DFT results

Within hybrid DFT (HSE06), La4AsNSe2 (space group P2/m) is found to have a computed band gap of 0.00 eV.
Within r2SCAN shifted to the HSE06 gap, K₅EuMo₄O₁₆ (space group P2/m) is found to have a refractive index at long wavelengths of 1.79, an electronic permittivity of 3.20, a refractive index at 589 nm of 1.82, a birefringence at long wavelengths of 0.035, a birefringence at 589 nm of 0.038 and a Abbe number of 34.
Within DFT (r2SCAN), the (0001) surface of Zr2CdN (space group P63/mmc) is found to have a surface energy of 1.53 J/m².
In₂MoO₆ (space group I-42m) was studied in r2SCAN0, where its computed smallest direct gap equals 5.073 eV.
Within DFT (r2SCAN), ZrCuSi (space group Pnma) is found to have a rms displacement along one axis at 298 K (Zr) of 0.062 Å, a rms displacement along one axis at 298 K (Cu) of 0.077 Å and a rms displacement along one axis at 298 K (Si) of 0.068 Å.
C6H16F2N2O6SU (space group P-1) was studied in r2SCAN+rVV10 shifted to the HSE06 gap, where its refractive index at 589 nm (at 38° from a) equals 1.60, its refractive index at 589 nm (at 23° from b) equals 1.61 and its refractive index at 589 nm (at 24° from c) equals 1.67.
Within DFT (r2SCAN), Mn₂TeSe₂ (space group Immm) is found to have a field gradient Vzz (Se) of 7.88 ×10²¹ V/m² and a field gradient's asymmetry (Se) of 0.49.
Within MS-PBEl, Mo₂GeSi₃ (space group Amm2) is found to have a formation energy of -0.37 eV per atom.
amorphous GeSe (atomic ratio Ge:Se = 31:69) was studied in r2SCAN+rVV10 (remark: a learned potential made the glass), where its mean Born charge (Ge) equals 2.36 e and its mean Born charge (Se) equals -1.06 e.
Within r2SCAN+rVV10, amorphous Ge20Te65S15 (remark: a learned potential made the glass) is found to have a density of 4.988 g/cm³, a Young's modulus of 18.823 GPa, a mean coordination of 2.483, a mean bond length of 2.604 Å and a formation energy of 0.004 eV/atom.
Within DFT (r2SCAN), Sc₄Rh₃Ir (space group I4/mmm) is found to have a states at the Fermi level of 0.27 per eV per atom.
HfZrZn₁₂In₂ (space group I4/mmm) was studied in DFT-PBEsol, where its bulk modulus equals 86 GPa.
La₂Ni₅Zn₂ (space group R-3m) was studied in DFT (r2SCAN), where its volume equals 15.6 Å³ per atom.
Within DFT (r2SCAN), Tb₂Se₃ (space group Pnma) is found to have an electron Frohlich coupling of 0.955, an electron polaron binding of 24 meV, an electron polaron mass of 0.50 m_e, a hole Frohlich coupling of 1.12, a hole polaron binding of 28 meV and a hole polaron mass of 0.63 m_e.
Within hybrid DFT (HSE06), Na₂CaUO₄ (space group P2/m) is found to have a computed least direct gap of 2.65 eV.
Ba₃Fe₂InO₈ (space group P-3m1) was studied in r2SCAN+U, where its mean Bader basin volume (Ba) equals 23.7 Å³, its mean Bader basin volume (Fe) equals 9.1 Å³, its mean Bader basin volume (In) equals 11.1 Å³ and its mean Bader basin volume (O) equals 15.2 Å³.
Mn₅Ge₃ (space group P6₃/mcm) (for T = 300 K) was studied in DFT (r2SCAN) (remark: metallic, and in good metals electrons carry most of the heat; the lattice part leaves out scattering by electrons, so may be too high), where its electronic thermal conductivity by Wiedemann Franz at 300 K (PBEsol) equals 7.7 W/(m K), its lattice thermal conductivity equals 5.4 W/(m K), its isotopically pure lattice thermal conductivity equals 5.5 W/(m K), its lattice thermal conductivity in 100 nm grains equals 4.5 W/(m K), its lattice thermal diffusivity equals 2.0 mm²/s, its isochoric heat capacity equals 2.75 MJ/(m³ K) and its heat capacity weighted anharmonic linewidth percent of frequency equals 1.2.
Within hybrid DFT (HSE06), Rb₃LiOsO₄ (space group C2/c) is found to have a computed least direct gap of 2.12 eV.
In experiments on BiSbO4 (C2/c), the volume is 12.86 Å³/atom (293 K, diffraction). Within r2SCAN+D3(BJ), BiSbO₄ (space group Cm) is found to have a volume of 14.9 Å³ per atom.
Within DFT (r2SCAN), Ru₄Al₃P (space group Pmmm) is found to have a resistivity times mean free path along worst axis of 14.4 ×10⁻¹⁶ Ω m².
LaSeO (space group Cmce) was studied in DFT-PBEsol, where its volume equals 20.3 Å³ per atom.
Bi₃O₂(PO₄)₂ (space group P-1) was studied in DFT (r2SCAN), where its mean Bader basin volume (Bi) equals 17.7 Å³, its mean Bader basin volume (P) equals 2.8 Å³ and its mean Bader basin volume (O) equals 14.7 Å³.
Li₃YSc₂Se₆ (space group C2/m) was studied in DFT (r2SCAN), where its mean Bader basin volume (Li) equals 4.0 Å³, its mean Bader basin volume (Y) equals 14.7 Å³, its mean Bader basin volume (Sc) equals 10.8 Å³ and its mean Bader basin volume (Se) equals 35.0 Å³.
Within DFT (r2SCAN), KYb(SO₄)₂ (space group P-1) is found to have a volume of 13.1 Å³ per atom.
Fm-3m Pt(110)/C2/m Ga₂O₃(100) was studied in r2SCAN+rVV10, where its shortest distance across equals 2.27 Å and its interface dipole equals 0.74 eV.
Within r2SCAN+rVV10, Sr₂FeIr (space group R3m) is found to have an elastic constant (C11) of 85.4 GPa, an elastic constant (C12) of 36.7 GPa, an elastic constant (C13) of 10.0 GPa, an elastic constant (C33) of 33.2 GPa, an elastic constant (C44) of 4.5 GPa and an elastic constant (C14) of 1.5 GPa.
Within r2SCAN+rVV10, Sb₄Se₃S₃ (space group Pmc2₁) is found to have a mean phonon frequency (Sb) of 100 cm-1, a mean phonon frequency (Se) of 131 cm-1 and a mean phonon frequency (S) of 203 cm-1.
Within r2SCAN+U, FeGaSbO6 (space group C2/c) is found to have a mean Bader basin volume (Fe) of 8.0 Å³, a mean Bader basin volume (Ga) of 6.9 Å³, a mean Bader basin volume (Sb) of 9.0 Å³ and a mean Bader basin volume (O) of 12.1 Å³.
Within DFT (r2SCAN), the (111) ScGe surface (space group Cmcm) (Ge-terminated, with Sc beneath) is found to have a surface energy of 1.07 J/m².
Within r2SCAN with HSE06 band edges, substitutional Co on the Mg site in Mg₃BiN (space group Pm-3m) is found to have a transition level above valence band (+1/0) of 0.03 eV, a transition level below conduction band (+1/0) of 1.23 eV, a transition level above valence band (0/-1) of 0.84 eV and a transition level below conduction band (0/-1) of 0.42 eV.
the (10-10) VCu₂ surface (space group P6/mmm) (14.3-Å-thick slab) was studied in optB86b-vdW, where its computed band gap equals 0.00 eV.
Within r2SCAN+rVV10, Ibam SiSe₂(010)/P3₁21 Te(10-10) is found to have a work of separation of 0.19 J/m², a shortest distance across of 3.48 Å and an interface dipole of -0.12 eV.